Calculated properties

Ca₂PdPtGe₄ in Amm2, no. 38 | r²SCAN | R at λ = 450 nm: 45 % | R at λ = 550 nm: 46 % | R at λ = 633 nm: 44 % | R at λ = 650 nm: 44 %
Sr₂NiCuGe₄ in Amm2, no. 38 | r²SCAN | mean Bader charge on strontium atoms: 1.37 e | mean Bader charge on nickel atoms: -0.41 e | mean Bader charge on copper atoms: -0.30 e | mean Bader charge on germanium atoms: -0.51 e
Ta₂NbMo₂S₁₀ in P1, no. 1 | SOGGA | D(E) averaged from about 0.4 eV below to about 0.4 eV above E_F: 0.425 states/eV per atom
orthorhombic SrZrO₃(001) grown on single-layer WSe₂ | r2SCAN+rVV10 (remark: it rests on a soft mode; an idealized interface; this method failed its lab check) | inverse interface capacitance 1/C_i (ions relaxed): 5.8 m²/F | relaxed-ion equivalent oxide thickness change ΔEOT: 2.0 Å
La₃CuCo₂O₉ in P3̄c1, no. 165 | r2SCAN+U | distance between the nearest cobalt and oxygen atoms: 1.94 Å | distance between the nearest copper and oxygen atoms: 1.98 Å | distance between the nearest lanthanum and oxygen atoms: 2.43 Å
Pb₂(BO₃)Br in P321, no. 150, V_Br | r2SCAN with HSE06 band edges | 300 K emission peak width (FWHM) for capture of a VBM hole by the 0 charge state: 0.41 eV
In₂Ga₂PSb₃ in Cm, no. 8 | B1WC | calculated smallest direct gap: 0.569 eV
Sr₃In in P4/mmm, no. 123 | r²SCAN | bulk modulus: 18 GPa
K₂NaBr₃ in Immm, no. 71 | r²SCAN | m_e*: 0.37 m₀
Ni2GeTe5 in Pm | r2SCAN+rVV10 | density: 7.19 g/cm3 | energy relative to competing phases: 97 meV per atom | atomization energy per atom: 3.40 eV atom⁻¹ | DOS at the Fermi level: 0.58 per eV per atom
ZrCo₃Si₂ in P6/mmm, no. 191 | r²SCAN | Zr 4d partial density of states at the Fermi level per eV per Zr atom: 0.38 | Co 3d partial density of states at the Fermi level per eV per Co atom: 0.55 | Si 3p partial density of states at the Fermi level per eV per Si atom: 0.19
sederholmite (NiSe), (0001) slab, terminated by half a plane of Se, with Ni beneath, from the bulk band edges | r²SCAN | E_vac − E_VBM: 5.49 eV
Sr/GaSb(110) stack | r2SCAN with HSE06 band edges (remark: this method failed a lab check: a barrier's change between two contacts on one III–V crystal; this method failed a lab check: a barrier's change between two nitrides or other such compounds on Si or Ge) | electron injection barrier: 0.44 eV | hole injection barrier: 0.10 eV
C15 LuRh2 in Fd-3m | r²SCAN | cell volume per atom: 17.0 Å^3/atom; vs measured: volume = 16.58 Å³/atom (diffraction)
Ti₃O₄ in I4/mmm, no. 139 | WC | D(E) averaged from about 0.2 eV below to about 0.2 eV above E_F: 0.320 states/eV per atom
K3Ba2RuO6 in C2/m | r²SCAN | calculated minimum vertical gap between the valence and conduction bands: 1.68 eV
Na2Au2Sn in C2/c, (110) surface | r²SCAN | vacuum work function: 2.84 eV
Hf₂TaN₄ in Fd3̄m, no. 227 | HSE | calculated bandgap: 0.00 eV
NbV₇B₈ in C2, no. 5 | PET-OMat-S (machine-learned potential) | bulk modulus: 262 GPa
Ac2FeSnO6 in P21/c | r2SCAN+U | abs(m_spin) on Fe (SOC): 3.43 Bohr magnetons
As in C2/m, no. 12 | HSE06+D3(BJ) | calculated bandgap: 0.00 eV; vs measured: As (amorphous): band gap = 1.18 eV (300 K)
MoO(HSO₄)(SO₄) in P2₁/c, no. 14 | r2SCAN+U+rVV10 | G: 27.7 GPa | Young modulus: 68.3 GPa | Poisson ratio (ν): 0.23 | density: 3.28 g/cm3 | hydrostatic bulk modulus: 37.5 GPa | A_U: 2.1
Li₅NbO₅ in C2/m, no. 12 | HSE | formation enthalpy: -2.35 eV atom⁻¹
monolayer MoS2 on Pd(100) | r2SCAN+rVV10 | unrelaxed interfacial cleavage energy: 1.659 J/m² | height of the monolayer above the substrate surface: 2.211 Å | WF of the contact: 5.160 eV | change in E_vac after adding the 2D layer: -0.032 eV
Al0.3125Ga0.6875N/Al0.6875Ga0.3125N on AlN(0001) | HSE06 + SOC (remark: this method failed a lab check: barrier for holes) | valence band offset E_v(Al₀.₃₁₂₅Ga₀.₆₈₇₅N) − E_v(Al₀.₆₈₇₅Ga₀.₃₁₂₅N): 0.335 eV
WB₂/GaN(0001) stack | r²SCAN | interfacial energy γ: 1.26 J/m²
HoAgTe₂ in P4̄2₁m, no. 113 | r2SCAN+rVV10 | vibrational free energy at 50 K: 16 meV per atom | vibrational free energy at 100 K: 7 meV per atom | vibrational free energy at 200 K: -25 meV per atom | vibrational free energy at 298 K: -69 meV per atom | vibrational free energy at 600 K: -249 meV per atom | vibrational free energy at 1000 K: -548 meV per atom
Zr₆RuTe₂ in P6̄2m, no. 189 | r²SCAN | electron-phonon resistivity at 300 K: 63.0 uOhm cm
ZnSn₀.₆₂₅Si₀.₃₇₅As₂ in I4̄2d, no. 122, random substitutional alloy | r2SCAN+rVV10 | cell volume per atom: 23.5 Å^3/atom
InGa₂As₂Sb in I4̄m2, no. 119, Be_Ga, 1 in 10 | HSE (remark: doubtful: it includes the strain energy of another functional's geometry) | energy of substitution: 0.97 eV
Ni5CuZn4 in P4/mmm | r²SCAN | formation enthalpy: -0.18 eV atom⁻¹
Ti₅CoSn₃ in P6₃/mcm, no. 193 | r²SCAN | ρλ product along the least favorable axis: 32.5 ×10⁻¹⁶ Ω m² | spin polarization P of the electric current: 1 %